Simulation summary

TiRu2Ge in Fm-3m, conduction electrons by r2SCAN + SOC (remark: The undoped crystal's own electrons and holes change the coefficient by 10 μV/K or more up to 10¹⁹ per cm³ at 300 K, up to 10²⁰ at 600 K and up to 10²¹ at 900 K, and the second set's often at heavier doping and lower temperature too. Those values, of which some even have their sign reversed, hang on the gap, and on giving electrons and holes the same relaxation time. HSE06 gives these bands a gap of 0.69 eV) → maximum S²σ/τ at room temperature for abs(S) ≥ 100 μV/K 8.3 ×10¹⁰ W/(m K² s)
HgAu2Cs2 in C2/c by r2SCAN shifted to the HSE06 gap → n(0) 3.42, electronic contribution to the dielectric constant 11.7, n at 589 nm 2.99, optical birefringence (λ → ∞) 0.579, Δn at 589 nm 1.076, optical absorption edge at 1 μm⁻¹ (direct transitions only) 0.72 eV
C7H5FN2S in P21/c by r2SCAN+rVV10 → electron occupation of the 2p subshell per carbon atom 2.6, C 2p-band center vs. VBM (occupied states) -5.53 eV, electron occupation of the 1s subshell per hydrogen atom 0.6, H 1s-band center vs. VBM (occupied states) -7.13 eV, electron occupation of the 2p subshell per nitrogen atom 3.9, N 2p-band center vs. VBM (occupied states) -5.30 eV
Al8Au4LaSi in I4/mmm by DFT-r2SCAN → reflectivity at 450 nm 47 %, reflectivity at 550 nm 46 %, reflectivity at 633 nm 44 %, reflectivity at 650 nm 44 %
Pt2RhB in Pmmn, (100) face, film 6.9 angstroms in thickness by DFT-r2SCAN → DOS within ~0.2 eV of E_F 0.745 states/eV per atom
Ni4Pd5Pt2 in C2/m by r2SCAN + SOC → MCA constant 1.53 MJ/m³, E_MAE 0.36 meV per magnetic atom, magnetic anisotropy field H_K 8.2 T, hardness parameter κ 2.97, theoretical (BH)_max 43 kJ/m³, spin magnetisation 0.47 T
TlSbS2O8 in P-3 by DFT-r2SCAN → electron occupation of the 5p subshell per antimony atom 1.2, Sb 5p-band center vs. VBM (occupied states) -6.19 eV, electron occupation of the 3p subshell per sulfur atom 1.2, S 3p-band center vs. VBM (occupied states) -6.72 eV, electron occupation of the 2p subshell per oxygen atom 4.9, O 2p-band center vs. VBM (occupied states) -3.58 eV
Ag2Ta2Se5S in Cm, +1% uniaxial strain along [010] by DFT-PBEsol → DOS within ~0.2 eV of E_F 0.069 states/eV per atom, E_strain 0.545 meV atom⁻¹, tension-positive uniaxial stress 1.105 GPa
WV2Br12 in C2/m by r2SCAN+U+rVV10 → vanadium site moment 1.86 μB
BeCu3S4 in P-43m by AM05 → DOS within ~0.2 eV of E_F 0.550 states/eV per atom
Ta2Cr3Co in R-3m by DFT-PBEsol → volume per atom 13.1 Å³/atom
titanite-type CaSi2O5 by vdW-DF-cx → formation energy -3.00 eV atom⁻¹ [measured: CaSi2O5 (P-1): formation enthalpy = -3.217 eV per atom (by high-temperature oxide melt calorimetry)]
Ag3NiBa2Si2 in P3m1 by DFT-r2SCAN → volume per atom 23.9 Å³/atom
Yb2Ru2O7 in Fd-3m by DFT-r2SCAN → λ at the reflectance dip 480 nm, reflectance at the dip 20 %
GaZnLa2 in P4/mmm by DFT-r2SCAN → plasma frequency ω_p 3.17 eV, RMS Fermi velocity 2.86 ×10⁵ m/s, product of electrical resistivity ρ and carrier mean free path λ 16.0 ×10⁻¹⁶ Ω m², lowest plasma frequency ω_p 2.88 eV, highest plasma frequency ω_p in any direction 3.68 eV, product of bulk resistivity and mean free path (ρ_0λ) along the optimal axis 13.0 ×10⁻¹⁶ Ω m²
Zn9Au3Y2 in Cmcm by DFT-r2SCAN → volume per atom 16.9 Å³/atom